DFT results

| Crystal | Symmetry | System | lab value | Theory | Remark | Result |
|---|---|---|---|---|---|---|
| La<sub>3</sub>SnS<sub>6</sub> (lanthanum tin sulfide) | No. 36 | (221) surface | - | r2SCAN+rVV10 | - | surface energy 0.60 J/m2 |
| Zr<sub>3</sub>AuP (zirconium gold phosphide) | No. 63 | - | - | r2SCAN | - | states at the Fermi level per eV per atom of its element (Zr 4d) 1.10; states at the Fermi level per eV per atom of its element (Au 5d) 0.19; states at the Fermi level per eV per atom of its element (P 3p) 0.066 |
| stibnite-type BiSbSe<sub>3</sub> | - | Se-site F (FSe), Wyckoff position 4c at (0.37, 0.25, 0.56), growth conditions giving the defect its lowest formation energy | - | r2SCAN+rVV10 with HSE06 band edges | further charges may be stable | formation energy with Fermi level at valence band top (charge +1) -0.32 eV; formation energy with Fermi level at valence band top (charge -1) 2.16 eV |
| C<sub>16</sub>H<sub>26</sub>Cl<sub>4</sub>N<sub>2</sub>O<sub>8</sub>Pt | No. 2 | - | - | r2SCAN+rVV10 | - | energy above hull 223 meV/atom; cohesive energy 4.44 eV/atom; density 2.17 g/cm³; formation energy with spin-orbit coupling -0.438 eV/atom |
| Cr3Zn2N | P4132 | - | - | r2SCAN | - | magnetisation 0.48 T; spin polarisation at Fermi level 40 % |
| intermetallic TiRuCu | No. 107 | - | - | RPA@r2SCAN | - | formation energy -0.23 eV/atom |
| intermetallic Ni<sub>3</sub>Pt<sub>4</sub>Cu | No. 51 | - | - | r2SCAN | - | nearest neighbours (Ni–Pt) 2.58 Å; nearest neighbours (Pt–Cu) 2.62 Å |
| Rb₄InAsCl₁₂ | P4/mmm | - | - | r2SCAN+rVV10 | - | energy above hull 0.0 meV/atom; cohesive energy 3.03 eV/atom; density 3.25 g/cm³ |
| AgNb<sub>3</sub>O<sub>8</sub> (silver niobium oxide) | No. 14 | - | - | r2SCAN | - | electron density of states mass 11 m_e; effective density of conduction states at 300 K 8.7e+20 per cm³; distance to the next conduction band 0.00 eV; hole mass 6.8 m_e; hole density of states mass 7.9 m_e; effective density of valence states at 300 K 5.6e+20 per cm³ |
| K2Mg3SiP4 | C222 | - | - | r2SCAN | - | mean Bader charge (K) 0.83 e; mean Bader charge (Mg) 1.61 e; mean Bader charge (Si) 1.64 e; mean Bader charge (P) -2.03 e |
| SnMoS<sub>2</sub>Se<sub>2</sub> | No. 187 | same cell size and shape as TiMoS<sub>2</sub>Se<sub>2</sub> | - | rVV10 | - | lowest optical phonon at the zone centre (negative if imaginary) 32.76 cm⁻¹ |
| BaMnSn2F8 | P-1 | - | - | r2SCAN+U+rVV10 | - | elastic constant (C24) 5.9 GPa; elastic constant (C25) -6.4 GPa; elastic constant (C26) -2.4 GPa; elastic constant (C34) -4.2 GPa; elastic constant (C35) -12.6 GPa; elastic constant (C36) 3.8 GPa |
| Rb2U3RuO12 | R-3m | - | - | r2SCAN shifted to the HSE06 gap | - | calculated onset above band gap 0.20 eV; onset of direct absorption at 10 per μm 2.98 eV; direct absorption at 589 nm 0.97 per μm; efficiency of an ideal solar cell 0.5 μm thick by direct absorption 16.9 % |
| Li<sub>2</sub>HgGa<sub>2</sub>I<sub>6</sub> (lithium mercury gallium iodide) | No. 2 | - | - | r2SCAN+rVV10 | - | quadrupole coupling size (Ga) 39.0 MHz; highest NQR line (Ga) 19.9 MHz |
| niobium diantimonide | No. 12 | - | - | r2SCAN | - | interband ε2 (3 eV) 21; interband ε2 (5 eV) 15 |
| Mg4SiGe3N8 | P-4 | - | - | PET-OMAD-S (machine-learned potential) | - | volume 11.5 Å³/atom |
| MgCdTe2 | Cm | (010) surface, ending in MgCdTe2 over MgCdTe2 | - | r2SCAN+rVV10 | - | tensile surface stress averaged over directions 0.2 N/m |
| BaLa2Se4 | Pnma | at 300 K | - | r2SCAN+rVV10 | - | cubic forces at classical thermal displacements percent of harmonic 19; four phonon percent of heat carrying phonons scattering 8; tunnelling percent of conductivity 14 |
| C<sub>9</sub>H<sub>11</sub>ClFNPd | No. 2 | - | - | r2SCAN+rVV10 | - | quadrupole coupling size (Cl) 20.2 MHz; highest NQR line (Cl) 11.5 MHz; field gradient Vzz (F) 27.2 ×10²¹ V/m²; field gradient's asymmetry (F) 0.16 |
| Fe3Zn5 | Cmmm | - | - | r2SCAN | - | elastic constant (C44) 79.5 GPa; elastic constant (C55) 109 GPa; elastic constant (C66) 76.8 GPa |
| YbMnSi (ytterbium manganese silicide) | No. 62 | - | - | r2SCAN | - | colour CIELAB (L*) 74; colour CIELAB (a*) 5; colour CIELAB (b*) -2; colour CIELAB (C*) 5 |
| Pd6Pt5Cu | Cmmm | - | - | r2SCAN | - | plasma frequency 4.61 eV; rms Fermi velocity 2.80 ×10⁵ m/s; resistivity times mean free path 8.01 ×10⁻¹⁶ Ω m²; lowest plasma frequency 4.03 eV; highest plasma frequency 4.95 eV; resistivity times mean free path along best axis 7.26 ×10⁻¹⁶ Ω m² |
| intermetallic LaMgGa | No. 62 | - | - | r2SCAN | - | interband ε2 (3 eV) 10; interband ε2 (5 eV) 6.7 |
| α-quartz silica | - | S-vacancy pair (SO–VSi) | - | HSE06 | S_O–v_Si(-4) may not be converged; v_Si(-4) may not be converged | binding energy (positive if they attract) (Fermi level at the conduction band's bottom) 1.40 eV |
| Tl<sub>2</sub>TiTe<sub>3</sub>O<sub>12</sub> | No. 5 | - | - | r2SCAN shifted to the HSE06 gap | - | onset of direct absorption at 1 per μm 4.19 eV; calculated onset above band gap 0.82 eV; onset of direct absorption at 10 per μm 4.35 eV; direct absorption at 589 nm 0.00 per μm; efficiency of an ideal solar cell 0.5 μm thick by direct absorption 0.0 % |
| In<sub>5</sub>Ga<sub>2</sub>Sb<sub>5</sub>As<sub>2</sub> | No. 160 | at 3 GPa | - | r2SCAN | - | volume 29.9 Å³/atom |
| intermetallic MgIn<sub>3</sub>Ga<sub>2</sub> | No. 12 | - | - | r2SCAN | - | colour CIELAB (L*) 93; colour CIELAB (a*) 0.00; colour CIELAB (b*) -1; colour CIELAB (C*) 1 |
| intermetallic CuAg<sub>2</sub>Zn<sub>9</sub> | No. 2 | - | - | r2SCAN | - | resistivity times mean free path along worst axis 16.6 ×10⁻¹⁶ Ω m² |
| carbon diselenide | No. 136 | - | - | DD-r2SCANH | - | calculated band gap 4.48 eV |
| intermetallic Sc<sub>11</sub>Co<sub>4</sub>In<sub>9</sub> | No. 65 | - | - | r2SCAN | - | magnetic moment 0.00 μB/atom |
| Ba<sub>2</sub>CuO<sub>3</sub> (barium copper oxide) | No. 71 | - | - | HSE03 | - | volume 17.0 Å³/atom |
| antiperovskite Ba3SnO | Pm-3m | at 4 GPa | Ba3SnO (Pm-3m) at ambient pressure: volume 32.34 Å³/atom (diffraction) | N12 | - | volume 29.1 Å³/atom |